[r2SCAN] Heusler Co₂MnSi (Fm3̄m): zero-point lattice expansion ΔV/V = 0.54 % of volume, average atomic volume at 300 K = 10.99 Å^3/atom, mass density at 300 K = 7.59 g/cc, static bulk modulus B0 = 236 GPa, bulk modulus (0 K) = 231 GPa, bulk modulus (300 K) = 227 GPa; vs measured: volume 11.09 Å³/atom (diffraction)
[r2SCAN] V3S4 (P63/m): zero-point lattice expansion ΔV/V = 0.73 % of volume, average atomic volume at 300 K = 18.66 Å^3/atom, mass density at 300 K = 3.57 g/cc, static bulk modulus B0 = 57 GPa, bulk modulus (0 K) = 56 GPa, bulk modulus (300 K) = 55 GPa; vs measured: volume 16.89 Å³/atom (100 K, diffraction)
[r2SCAN] V2C (P-3m1): zero-point lattice expansion ΔV/V = 0.59 % of volume, average atomic volume at 300 K = 10.85 Å^3/atom, mass density at 300 K = 5.81 g/cc, static bulk modulus B0 = 236 GPa, bulk modulus (0 K) = 231 GPa, bulk modulus (300 K) = 229 GPa; vs measured: density 5.75 g/cm³ (Mo2C type, x-ray); V2C (Pbcn): volume 10.99 Å³/atom (diffraction)
[r2SCAN] cubic Ti₇SiN₈ (Fm3̄m): zero-point lattice expansion ΔV/V = 0.85 % of volume, average atomic volume at 300 K = 9.39 Å^3/atom, mass density at 300 K = 5.25 g/cc, static bulk modulus B0 = 286 GPa, bulk modulus (0 K) = 278 GPa, bulk modulus (300 K) = 274 GPa